Calculated properties

As measured, NbTe2 (C2/m) has a band gap of 0 eV (a metal, no gap). OFR2 gives NbTe2 (P-6m2) a theoretical electronic band gap of 0.00 eV. N12 gives Sc2SbAsSe6 (Pm) a theoretical electronic band gap of 0.60 eV. hybrid DFT (HSE06) predicts that GaNiFeMn (F-43m) (at 2.5 GPa) has a theoretical electronic band gap of 0.00 eV. HSEsol gives SnSeTe (Pnma) a theoretical electronic band gap of 0.00 eV. evGW0@r²SCAN predicts that C6H10O6 (C2) (at 2 GPa) has a theoretical electronic band gap of 8.31 eV. HISS gives Fe7Nb6 (R-3m) (at 8 GPa) a theoretical electronic band gap of 0.00 eV. hybrid DFT (HSE06) gives CaYAuTe3 (P21/m) a theoretical electronic band gap of 0.77 eV. DFT (r2SCAN) gives Ni8Zr3Sc (R3m) a theoretical electronic band gap of 0.00 eV.